Computed values

Calculations on triclinic MnCu8Zn2 (P-1) with r²SCAN yield a V/N of 12.1 Å³ per atom.
Calculations on orthorhombic CsCuPu2S4 (Cmcm) with r²SCAN yield a V/N of 25.5 Å³ per atom.
Calculations on trigonal Mo3TaSe8 (P-3m1) with r²SCAN+rVV10 yield a V/N of 21.0 Å³ per atom.
When ScBiO3 (C2) at ambient pressure is measured, the volume is 13.73 Å³/atom (diffraction). With PET-MAD-S 1.6 (machine-learned potential), we obtain for monoclinic ScBiO3 (Cc) (at 5 GPa) a V/N of 13.1 Å³ per atom.
Experiment gives TiO2 (P42/mnm) a volume of 10.39 Å³/atom (300 K, diffraction). Calculations on rutile titanium dioxide with LDA yield a V/N of 10.1 Å³ per atom.
Calculations on Na4GaCr3O8 (R-3m) with r²SCAN+U yield a V/N of 10.2 Å³ per atom.
Experiment gives MgCu2 (Fd-3m) a volume of 14.42 Å³/atom (diffraction). With vdW-DF2, we obtain for C15 MgCu2 a V/N of 15.6 Å³ per atom.
With GAM, we obtain for Zn2Cd2S2SeTe (Ama2) a V/N of 27.4 Å³ per atom.